Computed values

- BaKSb (space group P6₃/mmc): r2SCAN meta-GGA (remark: without LO-TO splitting) top optical phonon 177 cm-1
- hexagonal-diamond Ge (space group P63/mmc), +1.2% biaxial strain in the (11-20) plane: optB88-vdW (remark: without LO-TO splitting) top optical phonon 266 cm-1; vs experimental value: unstrained Ge (4-layer polytype, P63/mmc): highest zone-centre phonon = 299 cm⁻¹ (powder, Raman)
- NbCuK₂Se₄ (space group Fddd): r2SCAN+rVV10 (remark: without LO-TO splitting) top optical phonon 329 cm-1
- Eu2BN2I (space group P21/m): r2SCAN meta-GGA (remark: without LO-TO splitting) top optical phonon 1729 cm-1
- OsCs₂O₂Br₄ (space group C2/m): DFT (PBEsol) (remark: without LO-TO splitting) top optical phonon 935 cm-1
- lithium iodide (LiI) (space group P-3m1), under uniaxial strain of -1% in the [1-100] direction: vdW-DF2 (remark: without LO-TO splitting) top optical phonon 280 cm-1; vs experimental value: LiI (Fm-3m): highest zone-centre phonon = 144 cm⁻¹ (film, far-infrared transmission)
- CsI₂ (space group C2/m), applied [010]–[100] shear of +2.25%: HSE06 hybrid DFT (remark: without LO-TO splitting) top optical phonon 170 cm-1
- Mo₃Nb₂Ti (space group Cmmm): DFT (PBEsol) (remark: without LO-TO splitting) top optical phonon 270 cm-1
- CaBa₄Se₅ (space group R-3m), applied [0001]–[1-100] shear of +1.12%: DFT (PBEsol) (remark: without LO-TO splitting) top optical phonon 213 cm-1
- Mo3W3Pt2 (space group R32), on the lattice of Ta3Mo3Pt2: DFT (PBEsol) (remark: without LO-TO splitting) top optical phonon 234 cm-1
- Zn₂PbSeTe₂ (space group P3m1): SevenNet-0 (machine-learned potential) (remark: without LO-TO splitting) top optical phonon 171 cm-1
- cobalt orthovanadate (Co₃V₂O₈) (space group Cmc2₁): r2SCAN+U (remark: without LO-TO splitting) top optical phonon 879 cm-1
- cubic copper nitride: DFT (PBEsol) (remark: without LO-TO splitting) top optical phonon 673 cm-1; vs experimental value: Cu3N (cubic anti-ReO3, Pm-3m): highest zone-centre phonon = 629.1 cm⁻¹ (film, FTIR reflectivity and transmissivity)
- Sc₂Na₂S₃Te (space group C2): r2SCAN meta-GGA (remark: doubtful: it relaxed to a cell whose proportions differ from the given one's by over 8%; without LO-TO splitting) top optical phonon 354 cm-1
- palladium ditelluride (PdTe₂) (space group P-3m1), under uniaxial strain of -2.25% in the [0001] direction: DFT (PBEsol) (remark: without LO-TO splitting) top optical phonon 184 cm-1
- WMoS3Te (space group P3m1), on the lattice of WVS3Te: rVV10 (remark: without LO-TO splitting) top optical phonon 425 cm-1
- C8H22Al2F2N2O8P2 (space group P-1): r2SCAN+rVV10 (remark: without LO-TO splitting) top optical phonon 3148 cm-1
- Ga₂TiIn (space group P4/mmm): HSE03 (remark: without LO-TO splitting) top optical phonon 220 cm-1
- TlSc₂O₄F (space group C2/m): r2SCAN meta-GGA (remark: without LO-TO splitting) top optical phonon 600 cm-1
- MgZr4O9 (space group C2/m): r2SCAN meta-GGA (remark: without LO-TO splitting) top optical phonon 764 cm-1
- Co₃Ir₃Ta₂ (space group P-6m2): PET-OMat-S (machine-learned potential) (remark: without LO-TO splitting) top optical phonon 236 cm-1
- α-germanium selenide (space group Pnma), -1% biaxial strain parallel to (001): rVV10 (remark: without LO-TO splitting) top optical phonon 213 cm-1; vs experimental value: unstrained GeSe (gamma, hexagonal layered, P63mc): highest zone-centre phonon = 269 cm⁻¹ (Raman spectroscopy)
- Tl₆SI₄ (space group P4/mnc): r2SCAN+rVV10 (remark: without LO-TO splitting) top optical phonon 179 cm-1
- RhNaF₆ (space group R-3), -1.6% biaxial strain parallel to (0001): SevenNet-0 (machine-learned potential) (remark: doubtful: it relaxed to a cell whose proportions differ from the given one's by over 8%; without LO-TO splitting) top optical phonon 601 cm-1
- AlInPAs (space group Pmm2), at 3 GPa: DFT (PBEsol) (remark: without LO-TO splitting) top optical phonon 426 cm-1
- Bi2Ga2Al2O9 (space group Pbam): r2SCAN meta-GGA (remark: has imaginary modes; without LO-TO splitting) top optical phonon 868 cm-1
- GaRu₂Cr (space group Fm-3m), in the CrMn₂Ga lattice: r2SCAN meta-GGA (remark: doubtful; without LO-TO splitting) top optical phonon 191 cm-1
- GaB₂As₂Sb (space group P3m1): HSE06 hybrid DFT (remark: without LO-TO splitting) top optical phonon 674 cm-1
- beta-boron suboxide: r2SCAN meta-GGA (remark: without LO-TO splitting) top optical phonon 1152 cm-1
- Ni₅Ir₄ (space group I4/mmm): DFT (PBEsol) (remark: without LO-TO splitting) top optical phonon 257 cm-1
- GaInSSe (space group R3m): MACE-MPA-0+D3(BJ) (machine-learned potential) (remark: without LO-TO splitting) top optical phonon 302 cm-1
- GeSi₃ (space group R-3m): r2SCAN meta-GGA (remark: without LO-TO splitting) top optical phonon 500 cm-1; vs experimental value: Si0.75Ge0.25 (diamond-type random alloy, Fd-3m): highest zone-centre phonon = 502 cm⁻¹ (film, 300 K, Raman scattering)